r2SCAN+rVV10 predicts that MnTiSe4 (P2/m) has a volume of 21.6 Å³/atom.
r2SCAN+rVV10 predicts that CsRbTaVN4 (I-4) has a volume of 18.8 Å³/atom.
r²SCAN gives BaAcS2 (R-3m) a volume of 30.4 Å³/atom.
r²SCAN predicts that Hg3ZrSe2F6 (P-3m1, #164) has a volume of 19.4 Å³/atom.
EAM (force field) gives PtAg3 (Pm-3m, #221) a volume of 15.9 Å³/atom.
r2SCAN+rVV10 predicts that Ba2Ge4Te3Se7 (Ima2, #46) has a volume of 31.2 Å³/atom.
PBEsol predicts that V7Mo (I4/mmm, #139) has a volume of 13.2 Å³/atom.
HSE06+D3 predicts that C3H3BrN2O3 (P2_1/m, #11) (under biaxial strain of +1% in the (100) plane) has a volume of 12.4 Å³/atom.
r²SCAN predicts that RuIrGaAl (Pmmm, #47) has a volume of 13.4 Å³/atom.
MACE-MPA-0 (machine-learned potential) predicts that SnGeSi6 (Cm, #8) has a volume of 22.4 Å³/atom.
LDA gives Cr2MoVN4 (P3m1, #156) a volume of 8.4 Å³/atom.
HISS gives SrAuAs (P63/mmc) a volume of 24.5 Å³/atom.
r²SCAN gives Hf5Ir3 (P6_3/mcm, #193) a volume of 18.8 Å³/atom.
PET-OMat-S (machine-learned potential) gives Pb2FeNbO6 (Fm-3m, #225) (remark: not the ground state) a volume of 12.7 Å³/atom.
PBEsol predicts that Zr4In3 (P6/mmm, #191) has a volume of 21.5 Å³/atom.
r²SCAN predicts that EuAmZr2O7 (Imma, #74) has a volume of 13.7 Å³/atom.
HSE06 predicts that CaZn3S2Se2 (Amm2, #38) has a volume of 23.0 Å³/atom.
r²SCAN gives Cs3NdNb2O8 (P-3m1, #164) a volume of 21.3 Å³/atom.
HSE06 gives Pb2MnSi2O7Cl (P4bm, #100) a volume of 14.9 Å³/atom.
r2SCAN+rVV10 gives FrCuUS3 (Cmcm, #63) a volume of 26.8 Å³/atom.
r²SCAN predicts that Mn8Ru (I4/mmm, #139) has a volume of 13.9 Å³/atom.
r2SCAN+rVV10 predicts that C18H24CuN2O12 (P-1) has a volume of 8.7 Å³/atom.
r²SCAN predicts that K2NaPuF6 (P2_1/c, #14) has a volume of 17.2 Å³/atom.
r²SCAN gives NbCrPt5 (P4/nmm, #129) a volume of 15.2 Å³/atom.
r²SCAN gives NaYb2F7 (Cmm2, #35) a volume of 16.9 Å³/atom.
r2SCAN+rVV10 gives La3YSe6 (R-3, #148) a volume of 32.4 Å³/atom.
MACE-MPA-0 (machine-learned potential) gives AuSbO2 (R-3m) a volume of 17.7 Å³/atom.
PET-MAD-S 1.6 (machine-learned potential) gives W2Mo3N5 (P-6m2) a volume of 10.1 Å³/atom.
r²SCAN gives Sc3WRu4 (R-3m, #166) a volume of 15.8 Å³/atom.
r²SCAN gives Na2LiPO4 (I-42m, #121) a volume of 12.1 Å³/atom.
HSE06+D3 predicts that ZrTeHBr (R3m, #160) has a volume of 21.2 Å³/atom.
r2SCANh predicts that Li2ZrF6 (P-31m) has a volume of 10.9 Å³/atom. When it is measured, the volume is 11.09 Å³/atom (diffraction).